tetragonal Zr₄NiPd (space group #124) by r²SCAN => average interband ε₂ between 800 and 2500 nm 64
ordered Hf₀.₅Zr₀.₅O₂ (space group #7), Mg_Hf-V_O pair, atomically ordered alloy by HSE (remark: the host may rearrange around Mg_Hf(0)) => pair binding energy (positive = bound) for neutral defects 6.98 eV
tetragonal Hf₂ZrCN₂ (space group #107) by PET-OMat-S (machine-learned potential) (remark: without LO-TO splitting) => ω_max(Γ) 568 cm-1
CrB-type nickel monoboride, +2.25% shear deformation between [100] and [010] by r²SCAN => lowest Γ-point phonon frequency excluding acoustic modes (imaginary reported as negative) 204.5 cm-1
NiSi2 (space group Fm-3m) by r²SCAN (remark: without LO-TO splitting) => ω_max(Γ) 334 cm-1
KNa2RhF6 (space group P21/c) by r²SCAN shifted to the HSE06 gap => lowest photon energy with direct absorption coefficient α_dir ≥ 1 μm⁻¹ 4.76 eV, calculated energy difference ΔE (absorption onset minus band gap) 0.04 eV, lowest photon energy with direct absorption coefficient α_dir ≥ 10 μm⁻¹ 7.90 eV, absorption coefficient at 589 nm from direct transitions 0.00 per μm, ideal solar cell efficiency for a 0.5 μm thick absorber with direct absorption only 0.0 %
tetragonal Ba₂SrCaNi (space group #123) by r²SCAN => magnetization M 0.00 μ_B/atom
CuAlSe₂(103) (I-42d)/CuInSe₂(103) (I-42d) junction by HSE (remark: not checked against measurements) => valence band offset Ev(CuAlSe₂) − Ev(CuInSe₂) -0.25 eV, conduction band offset Ec(CuAlSe₂) − Ec(CuInSe₂) 1.32 eV
thallium indium disulfide-III (space group #194) by r²SCAN => calculated band-gap energy 0.67 eV; vs experiment: TlInS2 (monoclinic layered, C2/c): band gap = 2.23 eV (300 K, optical measurements)
monoclinic InGa₂As₃ (space group #9), Hᵢ defect by HSE (remark: further charges may be stable) => (1-/1+) charge transition level above the VBM 0.92 eV, (1-/1+) charge transition level below the CBM 0.08 eV
Ag2BiSbSe4 (space group Imma), Bi on Ag's site, site 4a at 0 0 0 by r²SCAN with HSE06 band edges (remark: further charges may be stable) => (1+/2+) charge transition level above the VBM 0.66 eV, (1+/2+) charge transition level below the CBM 0.00 eV, (0/1+) charge transition level above the VBM 0.66 eV, (0/1+) charge transition level below the CBM 0.00 eV
Ca5Ag4Sn (space group P4/mmm) by r²SCAN => distance between the nearest calcium and silver atoms 3.18 Å, distance between the nearest calcium and tin atoms 3.31 Å
9R perovskite barium metasilicate, conduction-band electrons by r²SCAN+SOC => maximum power factor per unit relaxation time (PF/τ) at 300 K 2.9 ×10¹⁰ W/(m K² s), maximum power factor per unit relaxation time (PF/τ) at 600 K 8.2 ×10¹⁰ W/(m K² s), maximum power factor per unit relaxation time (PF/τ) at 900 K 15 ×10¹⁰ W/(m K² s)
ZrTi4Ir5 (space group P4/mmm) by r²SCAN => free-carrier plasma energy without interband screening 4.47 eV, smallest eigenvalue of the unscreened plasma frequency tensor 4.19 eV, energy of the lowest-lying plasmon 13.09 eV, solar absorptance at zero transmittance 43 %, VLT (10 nm film) 13 %, bandwidth of hyperbolic dispersion 0.00 eV
monoclinic V₃O₅F₃ (space group #9) by r²SCAN+U => average Bader volume per V atom 6.9 Å^3, average Bader volume per O atom 13.1 Å^3, average Bader volume per F atom 12.9 Å^3
amorphous Ni₆₃Si₂₀B₁₇ alloy by r²SCAN (remark: a learned potential made the glass; this method failed its lab check) => total thermal conductivity λ at T = 100 K 2.03 W/mK, total thermal conductivity λ at T = 150 K 2.90 W/mK, total thermal conductivity λ at T = 200 K 3.71 W/mK, total thermal conductivity λ at T = 250 K 4.51 W/mK, total thermal conductivity λ at T = 400 K 6.89 W/mK, total thermal conductivity λ at T = 500 K 8.48 W/mK